DFT results

Compound  Symmetry  System  Functional  Remark  Result  expt.
LiTlNd$_{2}$Mo$_{4}$O$_{16}$  C2/c, monoclinic  Li on the Nd site, at the chemical potential limit most favorable to the defect  r²SCAN with HSE06 band edges  further charges may be stable  charge-state -1 formation energy (E$_{F}$ at the VB maximum) 3.26 eV; charge-state -2 formation energy (E$_{F}$ at the VB maximum) 4.43 eV  -
Bi$_{14}$O$_{20}$(SO$_{4}$)  Cm, monoclinic  -  r2SCAN meta-GGA  -  energy separation ΔE to the next valence band 0.00 eV  -
Li$_{2}$GaAlO$_{4}$  I$\bar{4}$, tetragonal  -  HSE06 hybrid DFT  -  lowest ω$_{opt}$(Γ) (< 0 if imaginary) 260.9 cm-1  -
HNiOCl  R3m, rhombohedral  (0 1 0) facet, 9.7 Å thin film  HSE06 hybrid DFT  -  calculated band gap 4.05 eV  -
K$_{3}$La$_{2}$BiS$_{6}$  C2/m, monoclinic  -  r²SCAN+rVV10  -  bulk elastic modulus 43 GPa  -
C$_{6}$H$_{5}$ClN$_{2}$  P$\bar{1}$, triclinic  -  rVV10  -  atomic volume 11.3 Å³ per atom  volume = 12.61 Å³/atom (123 K, diffraction)
CoAu$_{3}$Sn$_{4}$  P$\bar{3}$m1, trigonal  -  GGA-PBEsol  -  bulk elastic modulus 104 GPa  -
ZnAlON  Pmc2$_{1}$, orthorhombic  -  r2SCAN meta-GGA  without LO-TO splitting  highest Γ-point phonon frequency 779 cm-1  -
Sr$_{3}$HfO$_{5}$  C2, monoclinic  -  r2SCAN meta-GGA  -  E$_{form}$ -3.31 eV/atom  -
Bi(BF$_{4}$)$_{3}$  P6$_{3}$/m, hexagonal  H interstitial  r²SCAN with HSE06 band edges  -  ZPL position for hole capture by a center of charge 0 5.18 eV; reorganization energy for hole capture by the q = 0 defect 2.15 eV; mean energy of the phonons coupled to hole capture by a centre of charge 0 59 meV; classical hole capture barrier (q = 0) 1.06 eV; luminescence peak if a centre of charge 0 captures a hole radiatively 3.03 eV; emission linewidth at 300 K for hole capture by the 0 charge state 0.93 eV  -
Na$_{2}$PtS$_{2}$  Cmc2$_{1}$, orthorhombic  light: 405, lifetime: 1, gap: G0W0, bands: semilocal  a photovoltaic cell's simulation (drift-diffusion, with G0W0's gap and AMSET on r²SCAN's bands)  -  power conversion efficiency under 405 nm laser illumination 10.7 %; open-circuit voltage (V$_{OC}$) at a laser wavelength of 405 nm 1.93 V; J$_{sc}$/P$_{in}$ (405 nm laser) 117 mA/W; fill factor (FF) under a 405 nm laser 47 %  -
B2 CoGa  Pm-3m  -  GGA-PBEsol  -  magnetic moment 0.00 μB/atom  -